Computed values

crystal	symmetry	case	method	theoretical minimum direct band gap [eV]	measured
B1 NaCl	-	(001) in-plane biaxial strain of +0.75%	HSE06	6.555	unstrained NaCl (Fm-3m): optical gap 7.9 eV (lowest absorption peak)
HgZn4S3Se2	R3m	-	HSE06	1.936	-
Pb2ZrSnO6	P4/mmm, #123	at 16 GPa	TPSS	2.511	-
2H-SnS2	P-3m1, #164	+2% biaxial (0001) strain at constant perpendicular cell length	HSEsol	2.128	unstrained SnS2 (P-3m1): smallest direct gap 2.88 eV (optical measurement)